Simulation summary

According to r2SCAN, HfMnP (Pnma, orthorhombic) has a net magnetization of 0.56 T and a Fermi-level spin polarization of -48 %. Measurements on it find a saturation moment per atom of 0.6667 μB (orthorhombic TiNiSi-type, 2 K, magnetometry).
According to r²SCAN+rVV10 shifted to the HSE06 gap, double perovskite Rb2LiYBr6 has a photon energy hν at the 10 per micron onset of direct absorption of 5.67 eV, an optical absorption coefficient for vertical transitions at a wavelength of 589 nm of 0.00 per μm and a η_max of an ideal 0.5 μm thick solar cell (direct transitions only) of 0.0 %.
At the HSE06 level, K2BaSiSe4 (I-42m, tetragonal) shows an E_f of -1.30 eV/atom.
At the AFQMC on cohesion (against r²SCAN+rVV10) level, MgGa2Te2S2 (R-3m, rhombohedral) shows a cohesive energy correction ΔE_coh from AFQMC of -0.08 eV/atom.
At the r²SCAN+U+rVV10 shifted to the HSE06 gap level, NiSn2F6 (P-3, trigonal) shows a long-wavelength refractive index of 1.82, an ion-clamped dielectric constant of 3.33, a refractive index n (λ = 589 nm) of 1.86, a birefringence in the long-wavelength limit of 0.075, a birefringence at 589 nm of 0.084 and a reciprocal dispersive power of 29.
According to B3LYP, rock-salt LaN has an atomic volume of 19.1 Å3/atom. Experiment gives it a volume of 18.50 Å³/atom (diffraction).
At the PBEsol level, MnFeCo2Ni4 (Pmm2) (-4.5% biaxial strain in the (001) plane, other dimensions held) shows a calculated energy gap of 0.00 eV.
At the r2SCAN level, BaVO3Cl (Pnma, orthorhombic) shows a root-mean-square displacement of Ba along one axis at 298 K of 0.105 Å, a root-mean-square displacement of V along one axis at 298 K of 0.083 Å, a root-mean-square displacement of O along one axis at 298 K of 0.108 Å and a root-mean-square displacement of Cl along one axis at 298 K of 0.121 Å.
At the r²SCAN shifted to the HSE06 gap level, Na2LiCe3S6 (C2/m) shows a refractive index at 589 nm normal to the ab plane of 2.08, a refractive index n along [100] at λ = 589 nm of 2.23 and a real part of the refractive index for E ∥ b at 589 nm of 2.23.
At the HSE06 + spin-orbit coupling level, free carriers (electrons) in LaSnSbO6 (P312, trigonal) shows a max. power factor/τ (T = 300 K) of 2.7 ×10¹⁰ W/(m K² s), a max. power factor/τ (T = 600 K) of 7.4 ×10¹⁰ W/(m K² s) and a max. power factor/τ (T = 900 K) of 13 ×10¹⁰ W/(m K² s).
At the r2SCAN level, Sr2NiAgSn4 (Amm2, orthorhombic) shows a plasma energy ħω_p of 4.18 eV, a Fermi-surface rms average of vF of 6.62 ×10⁵ m/s, a ρλ of 19.3 ×10⁻¹⁶ Ω m², a smallest principal plasma frequency of 3.16 eV, a highest plasma frequency ωp in any direction of 4.71 eV and a ρλ along the most favorable axis of 15.2 ×10⁻¹⁶ Ω m².
At the r²SCAN with HSE06 band edges level, antisite N on the Al sublattice in Ga3AlN4 (Pm, monoclinic) (in the growth limit that most favours this defect) shows a formation energy in the +2 charge state with the Fermi level at the valence band maximum of 6.44 eV, a formation energy in the +1 charge state with the Fermi level at the valence band maximum of 7.07 eV, a formation energy in the 0 charge state with the Fermi level at the valence band maximum of 9.06 eV, a formation energy in the -1 charge state with the Fermi level at the valence band maximum of 11.21 eV and a formation energy in the -2 charge state with the Fermi level at the valence band maximum of 14.70 eV.